First-principles data

* Ti6MoW3Al2 in I4mm: r²SCAN mean atomic volume 16.1 Å3/atom
* Si2 Ta3 Zr1 in Fmm2: BEEF-vdW mean atomic volume 16.9 Å3/atom
* wurtzite CdSe in P63mc, -1.5% biaxial strain in the (11-20) plane: bond-order (force field) mean atomic volume 27.2 Å3/atom; vs lab value: unstrained CdSe (P63mc): volume 28.05 Å³/atom (diffraction)
* Cl8 Cs1 Cu1 Hg2 in P-1: r2SCAN+rVV10 mean atomic volume 28.4 Å3/atom
* Ag1 Mo1 Nb1 Ru4 Ti1 in P4/mmm, 1 + 1 superlattice: MS-PBEl mean atomic volume 15.1 Å3/atom
* BaCa3Pt in Pmn21: r2SCAN+rVV10 mean atomic volume 39.4 Å3/atom
* HoFe2Al in R-3m: r²SCAN mean atomic volume 16.2 Å3/atom
* In2 Ni3 Pd1 Zr2 in P-4m2: BLYP mean atomic volume 17.3 Å3/atom